{"compound": "lithium magnesium titanium oxide (Li₂MgTiO₄)", "space_group": "#5", "method": "r2SCAN meta-GGA", "ΔEf [eV per atom]": -2.9}
{"compound": "vacancy-ordered double perovskite Cs₂TiCl₆", "system": "(001) plane strained biaxially by +0.8%", "method": "PET-OMAD-S (machine-learned potential)", "E_strain [meV/atom]": 0.227, "⟨σ∥⟩ (tension positive) [GPa]": 0.152}
{"compound": "potassium tin bismuth arsenide (K₃Sn₃BiAs₂)", "space_group": "#36", "method": "r2SCAN meta-GGA", "magnetic moment per atom [μ_B/atom]": 0.0}
{"compound": "cesium tin fluoride (CsSnF₃)", "space_group": "#160", "method": "rev-vdW-DF2", "ΔEf [eV per atom]": -2.6}
{"compound": "La₂AsO₄(N₃)", "space_group": "#12", "method": "r2SCAN+rVV10", "remark": "without LO-TO splitting", "maximum zone-center phonon frequency (no LO-TO splitting) [1/cm]": 2179}
{"compound": "lead ruthenium tin oxide (PbRu₂SnO₆)", "space_group": "#123", "method": "PET-OMat-S (machine-learned potential)", "lowest ω_opt(Γ) (< 0 if imaginary) [1/cm]": -151.7}
{"compound": "CdSb₈As", "space_group": "#8", "system": "ISPIN = 1", "method": "r2SCAN+rVV10", "mass per unit volume [g/cc]": 6.62, "atomization energy per atom [eV per atom]": 2.64, "total density of states (TDOS) at EF [per eV per atom]": 0.276}
{"compound": "nickel palladium hydride (Ni₃Pd₄H₂)", "space_group": "#119", "system": "u: 7.0, double counting: fixed, kelvin: 600", "method": "PBEsol+DMFT at 600 K with U = 7 eV and a fixed double counting, paramagnetic", "paramagnetic DMFT band gap [eV]": 0.0, "largest long-time local moment (z component, paramagnetic DMFT) [μB]": 0.7, "largest DMFT instantaneous local moment m_inst along the spin quantisation axis [μB]": 1.07}
{"compound": "carbon in a 800 nm film of Ga₁₈In₁₈N₃₆ with a doping density of 4×10^16 cm^-3", "method": "VASP (PBE+U)", "defect level above the VBM [eV]": 0.7935, "dark current density (log10) [A/cm²]": -14.5}
{"compound": "AsB₃N₄", "space_group": "#215", "method": "PET-OMat-S (machine-learned potential)", "lowest ω_opt(Γ) (< 0 if imaginary) [1/cm]": 159.7}
{"compound": "ordered K₀.₅Na₁.₅Ra", "space_group": "#194", "method": "r2SCAN meta-GGA", "magnetic moment per atom [μ_B/atom]": 0.0}
{"compound": "intermetallic ReAl₂", "space_group": "#194", "method": "PET-OMat-S (machine-learned potential)", "compression modulus [GPa]": 128}
{"compound": "NaAsSe₂", "space_group": "#15", "method": "HSE06 hybrid DFT", "computed Eg [eV]": 1.7, "expt.": "NaAsSe2 (Pc): band gap 1.75 eV (powder, optical absorption edge)"}
{"compound": "lanthanum yttrium beryllium oxide (LaY₃Be₂O₈)", "space_group": "#4", "method": "r2SCAN meta-GGA", "mass per unit volume [g/cc]": 5.74, "energy relative to competing phases [meV/atom]": 56, "atomization energy per atom [eV per atom]": 6.86}
{"compound": "rubidium mercury scandium selenide (RbHgScSe₃)", "space_group": "#63", "method": "r2SCAN+rVV10", "ΔEf [eV per atom]": -1.3}
{"compound": "lithium strontium tin sulfide (Li₂SrSnS₄)", "space_group": "#121", "system": "gap: HSE06, wavelength: 589, thickness: 500", "method": "an independent-particle absorption spectrum with spin-orbit coupling (PBE, with HSE06's shift)", "Abbe number νd with spin-orbit interaction included": 16.9}
{"compound": "magnesium copper oxide (MgCuO₂)", "space_group": "#115", "method": "DFT (PBEsol)", "magnetic moment per atom [μ_B/atom]": 0.2}
{"compound": "ordered AlAs₀.₅Sb₀.₅", "space_group": "#115", "method": "DFT (PBEsol)", "lowest ω_opt(Γ) (< 0 if imaginary) [1/cm]": 73.25}
{"compound": "SnO doped to 10^17 cm⁻³ with sodium and grown at 400 °C with the anion chemical potential a fraction 1 of the way from the anion-poor to the anion-rich limit", "method": "VASP (PBEsol with hybrid band edges)", "remark": "in holes, at the solubility limit", "log10 of the doping limit per cubic centimeter": 18.15}
{"compound": "InB₂N₂P", "space_group": "#119", "method": "MACE-MPA-0 (machine-learned potential)", "remark": "doubtful: it relaxed to a cell whose proportions differ from the given one's by over 8%", "c44 [GPa]": 74.74, "Poisson's ratio νH in the Hill approximation": 0.341, "empirically estimated Vickers hardness [GPa]": 8.795, "vL (polycrystal) [km s⁻¹]": 6.875, "transverse wave speed cT in a polycrystalline solid [km s⁻¹]": 3.381, "θD from elastic constants [K]": 514.3}
{"compound": "Sr(OH)₂·H₂O", "space_group": "#7", "method": "r2SCAN meta-GGA", "ε∞": 2.59}
{"compound": "LiMgSn4", "space_group": "P4/mmm", "method": "r2SCAN meta-GGA", "magnetic moment per atom [μ_B/atom]": 0.0}
{"compound": "GaBP₂", "space_group": "#156", "method": "MS2", "ΔEf [eV per atom]": -0.2}
{"compound": "lead lutetium tantalum oxide (Pb₂LuTaO₆)", "space_group": "#79", "method": "DD-r2SCANH with spin-orbit coupling", "Eg^dir − Eg (DD-r2SCANH) [eV]": 0.00}